Calculated properties

La3PdZn2 in P4/mmm | r2SCAN | bulk modulus (K): 56.2 GPa
InGaAlSb₃ in Imm2, No. 44 | r2SCAN+rVV10 | bulk modulus (K): 52.8 GPa
YVGe in P4/nmm, No. 129 | r2SCAN | bulk modulus (K): 101 GPa
Cd₂GeSiP₄ in I4̄, No. 82 | r2SCAN | bulk modulus (K): 78.3 GPa
MgZr₂Nb in P4/mmm, No. 123 | r2SCAN | bulk modulus (K): 75.1 GPa
CuAl₂AsSe₂ in I4̄m2, No. 119 | r2SCAN | bulk modulus (K): 73.3 GPa
Ag₂Al₂GeS₆ in C2/m, No. 12 | r2SCAN | bulk modulus (K): 12.5 GPa
HfTiO₄ in P1̄, No. 2 | r2SCAN | bulk modulus (K): 161 GPa; vs measured: HfTiO4 (columbite-type (alpha-PbO2), disordered cations, Pbcn): bulk modulus = 147 GPa (ceramic, 300 K, high-pressure x-ray diffraction)
ScZrAl in P4/nmm | r2SCAN | bulk modulus (K): 84.4 GPa
BaGa₂O₄ in C2, No. 5 | r2SCAN | bulk modulus (K): 45.9 GPa
Lu2ZnO4 in Fd-3m | r2SCAN | bulk modulus (K): 144 GPa
Ba₇Ir₁₂B₁₂ in R3̄m, No. 166 | r2SCAN | bulk modulus (K): 115 GPa
ZnAl₂S₄ in I4̄, No. 82 | r2SCAN | bulk modulus (K): 51.5 GPa
Mg₅Al₇O₁₆ in P2/m, No. 10 | r2SCAN | bulk modulus (K): 188 GPa